crystal & symmetry & system & functional & remark & result & measured \\
\hline
MgIn2GeN4 & I-4 & - & PBEsol & doubtful & mean electronic relative permittivity 6.979; mean lattice thermal conductivity at 300 K 41.81 W/(m K); lattice thermal conductivity across the c axis at 300 K 41.94 W/(m K); lattice thermal conductivity along the c axis at 300 K 41.54 W/(m K); mean lattice thermal conductivity at 300 K with a single isotope of each element 42.73 W/(m K); long-wavelength refractive index (mean over directions) 2.642 & - \\
tetragonal HfO2 & - & - & PBEsol & - & mean electronic relative permittivity 5.133; long-wavelength refractive index (mean over directions) 2.266; birefringence (extraordinary less ordinary index) -0.104 & HfO2 (phase not stated): electronic permittivity 4 (refractive index squared), refractive index 2.08 (at 480 nm) \\
Ga2BP3 & P3m1 & - & PBEsol & doubtful & mean electronic relative permittivity 10.75; mean lattice thermal conductivity at 300 K 31.01 W/(m K); lattice thermal conductivity across the c axis at 300 K 31.51 W/(m K); lattice thermal conductivity along the c axis at 300 K 30.02 W/(m K); mean lattice thermal conductivity at 300 K with a single isotope of each element 32.59 W/(m K); long-wavelength refractive index (mean over directions) 3.278 & - \\
Na4H3Cl & Pm-3m & - & PBEsol & - & mean electronic relative permittivity 3.019; long-wavelength refractive index (mean over directions) 1.738; birefringence (extraordinary less ordinary index) 0.000 & - \\
In3BP4 & P-43m & - & PBEsol & doubtful & mean electronic relative permittivity 13.32; mean lattice thermal conductivity at 300 K 20.28 W/(m K); mean lattice thermal conductivity at 300 K with a single isotope of each element 20.44 W/(m K); long-wavelength refractive index (mean over directions) 3.650 & - \\
rock-salt CaS & Fm-3m & under an applied pressure of 2 GPa & PBEsol & - & mean electronic relative permittivity 5.295; long-wavelength refractive index (mean over directions) 2.301; birefringence (extraordinary less ordinary index) 0.000 & - \\
Na3AgBr4 & Pm-3m & - & PBEsol & - & mean electronic relative permittivity 3.803; long-wavelength refractive index (mean over directions) 1.950; birefringence (extraordinary less ordinary index) 0.000 & - \\
Sr4Cl7F & P-43m & - & PBEsol & - & mean electronic relative permittivity 2.946; long-wavelength refractive index (mean over directions) 1.716; birefringence (extraordinary less ordinary index) 0.000 & - \\
TiO2 & P4_2/nmc & - & PBE & - & mean electronic relative permittivity 7.859; long-wavelength refractive index (mean over directions) 2.803; birefringence (extraordinary less ordinary index) -0.481 & TiO2 (P42/mnm): electronic permittivity 6.34 (average over crystal directions); TiO2 (anatase, I41/amd): refractive index 2.52 (powder, pigment); TiO2 (rutile, P42/mnm): size of the birefringence 0.2871 (single crystal, at 589 nm, positive uniaxial) \\
tetragonal PbTiO3 & P4mm & (001) biaxial strain, ε = +1.6% & PBEsol & - & mean electronic relative permittivity 7.475; long-wavelength refractive index (mean over directions) 2.734 & unstrained PbTiO3 (P4mm): electronic permittivity 6.25, refractive index 2.668 (ceramic, at 633 nm, 300 K, ellipsometry) \\
Na2FCl & R-3m & - & r2SCAN & - & mean electronic relative permittivity 2.190 & - \\
zinc-blende CdS & F-43m & - & PBEsol & doubtful & mean electronic relative permittivity 6.443; mean lattice thermal conductivity at 300 K 15.83 W/(m K); mean lattice thermal conductivity at 300 K with a single isotope of each element 16.71 W/(m K); long-wavelength refractive index (mean over directions) 2.538 & electronic permittivity 5.27 (zincblende), refractive index 2.5 (hawleyite, at 589 nm); CdS (P63mc): thermal conductivity 20 W/(m K) (300 K, approximate) \\